monoclinic Ba2Ge3O8 (C2/m); r2SCANh; magnetization M: 0.00 μ_B/atom
hexagonal La6PdTe2 (P-62m); r2SCAN+rVV10; mean atomic volume: 31.0 Å³/atom
YCuTe2 (P3m1), Sb on Te's site, site 1c at 2/3 1/3 0.28, in the growth that favours it most; r2SCAN+rVV10 with HSE06 band edges; energy of formation for net charge 0 with the electron chemical potential at the VBM: 1.18 eV; energy of formation for net charge -1 with the electron chemical potential at the VBM: 1.20 eV
cubic MgZn3S4 (P-43m); HSEsol; calculated band gap: 3.50 eV; vs experimental value: Zn0.75Mg0.25S (alloy, P63mc): band gap = 3.95 eV (film, 300 K, optical transmission)
orthorhombic KMnBr3 (Pnma), at 300 K; r2SCAN+U+rVV10; lattice thermal conductivity: 0.88 W/mK; lattice contribution to thermal conductivity in the isotopically pure limit: 0.88 W/mK; κ_lat (grain size 100 nm): 0.78 W/mK; phononic thermal diffusivity: 0.61 mm²/s; volumetric heat capacity at constant volume: 1.44 MJ/(m³ K); anharmonic linewidth/frequency (heat-capacity-weighted, %): 4.7
KCrUO6 (P21/c); r2SCAN+U; maximum spin moment within an atomic sphere: 0.80 μB; average spin splitting in the highest 1 eV of occupied states: 0.011 eV; average spin splitting in the lowest 1 eV of unoccupied states: 0.008 eV; relative energy of the lowest-lying non-altermagnetic spin structure (lowest altermagnet taken as zero): 0.0 meV per magnetic atom
In0.125Al0.8125Ga0.0625N/In0.3125Al0.6875N, pseudomorphic on GaN(0001); HSE06 + spin-orbit coupling; conduction band discontinuity ΔEc (positive if higher in In0.3125Al0.6875N): -0.795 eV; calculated bandgap of In0.125Al0.8125Ga0.0625N: 4.217 eV; calculated bandgap of In0.3125Al0.6875N: 2.908 eV
tetragonal Rb2NaEuF6 (I4/m); r2SCAN; magnetization M: 0.60 μ_B/atom
triclinic Cr3Sb(PO4)6 (P1); r2SCAN+U; NV (300 K): 4.3e+20 cm⁻³; E(VB) − E(VB−1) in the spin channel of the valence-band maximum: 0.02 eV; absolute VBM↑–VBM↓ separation: 0.48 eV
monoclinic Si2STe3 (Cm); HSE06+D3; calculated band gap: 1.65 eV
tetragonal Li2Mg2SbAs (I-42d); r2SCAN+rVV10; incompressibility: 46 GPa
K3SbSe3 (P213); HSE06; calculated smallest direct band-gap energy Eg,dir: 3.15 eV; calculated band gap with SOC: 3.00 eV; calculated lowest direct bandgap including spin-orbit interaction: 3.02 eV
orthorhombic Mn5Si (Cmmm); PET-OMat-S (machine-learned potential); softest optical mode frequency at q = 0 (negative if unstable): 153.8 1/cm
B2 HfCo (Pm-3m); r2SCAN+rVV10, for the best-conducting or the mean polarisation (remark: above a zero of ε1 at 1.37 eV that is too damped to count); lowest plasmon energy ħω_p (highest-conductivity or averaged polarization): 18.20 eV
trigonal Cs2NaCoH6 (P-3m1); r2SCAN shifted to the HSE06 gap; optical absorption edge at 1 μm⁻¹ (direct transitions only): 4.44 eV; calculated offset of the absorption onset above the band gap: 0.23 eV; optical absorption edge at 10 μm⁻¹ (direct transitions only): 5.96 eV; direct absorption coefficient at 589 nm: 0.00 per μm; ideal solar conversion efficiency of a 0.5 micron thick PV cell without phonon-assisted absorption: 0.0 %
monoclinic Ca3V2Si4O14 (C2/c); HSE06; largest sphere-integrated V moment magnitude: 1.47 μB
β-MgAgSb (P4/nmm), +2.25% biaxial strain in the (100) plane, other dimensions held; CHGNet 0.3.0 (machine-learned potential); softest optical mode frequency at q = 0 (negative if unstable): 33.40 1/cm
rhombohedral LuAg3Cl6 (R-3); r2SCAN+rVV10; energy separation between the two highest valence bands: 0.00 eV
orthorhombic ScPb2TaO6 (Amm2); rev-vdW-DF2 (remark: doubtful: it includes the strain energy of another functional's geometry); E_form: -2.56 eV/atom
orthorhombic V5Si (Cmmm); PET-MAD-S 1.6 (machine-learned potential); incompressibility: 175 GPa
tetragonal LaYRh4Si4 (P4/mmm); r2SCAN; unscreened plasma energy of the conduction electrons: 3.77 eV; minimum unscreened plasma energy over polarizations: 3.45 eV; lowest-energy plasmon: 16.07 eV; quasi-static Q_LSPR (−ε1/ε2) at 633 nm: 0.04; solar absorptivity of the opaque material: 44 %; visible light transmittance of a 10 nm film: 33 %
IrOs2O6 (P42/mnm); r2SCAN; crystallographic density Dx: 11.58 g/cm3; decomposition energy (negative if stable): 0 meV/atom; E_coh per atom: 5.49 eV/atom; density of states at the Fermi level: 0.36 per eV per atom
BaIn2O4 (P21/c); r2SCAN shifted to the HSE06 gap; calculated offset of the absorption onset above the band gap: 0.45 eV; optical absorption edge at 10 μm⁻¹ (direct transitions only): 4.08 eV; direct absorption coefficient at 589 nm: 0.00 per μm; ideal solar conversion efficiency of a 0.5 micron thick PV cell without phonon-assisted absorption: 3.0 %
Ca2CoRh2 (Immm); r2SCAN; first-neighbor distance r(Co–Rh): 2.47 angstrom; first-neighbor distance r(Ca–Rh): 3.01 angstrom
cubic Y2Fe2O7 (Fd-3m); r2SCAN; magnetization: 0.75 T; spin polarization at the Fermi level: 100 %
Sc3MgPtP5 (P21/m); r2SCAN+rVV10; E_form: -1.24 eV/atom
monoclinic GeSb4S7 (P2_1/m), substitutional tellurium impurity at the antimony site, site 2e at 0.42 0.25 0.88; DD-RSH-CAM; transition level (+/-) above Ev: 1.18 eV; transition level (+/-) below Ec: 0.43 eV
trigonal HfCrCN (P3m1); PBEsol (remark: not the ground state); D(E) averaged from about 0.2 eV below to about 0.2 eV above EF: 0.330 states/eV per atom; spin polarization near EF: 3.26 %; largest on-site spin moment: 2.075 μB
Ba4Cu3TiO9 (Pm-3n); r2SCAN+U; average QTAIM charge of Ba: 1.53 e; average QTAIM charge of Cu: 1.01 e; average QTAIM charge of Ti: 2.33 e; average QTAIM charge of O: -1.28 e
B2 YIr; r2SCAN (remark: may be too low, without LO-TO splitting); upper limit of the phonon spectrum: 236 1/cm
monoclinic calcium metatantalate (CaTa2O6) (C2/m), at 600 K; r2SCAN; lattice thermal conductivity: 3.9 W/mK; lattice contribution to thermal conductivity in the isotopically pure limit: 3.9 W/mK; κ_lat (grain size 100 nm): 3.1 W/mK; phononic thermal diffusivity: 1.4 mm²/s; volumetric heat capacity at constant volume: 2.76 MJ/(m³ K); anharmonic linewidth/frequency (heat-capacity-weighted, %): 4.0
triclinic CoMn2RuN4 (P1); r2SCAN; main component Vzz of the EFG tensor at Co: -1.37 ×10²¹ V/m²; η of the EFG at Co: 0.47; Co NQCC (absolute value): 13.9 MHz; highest NQR transition frequency for Co: 2.92 MHz; main component Vzz of the EFG tensor at Ru: 4.92 ×10²¹ V/m²; η of the EFG at Ru: 0.87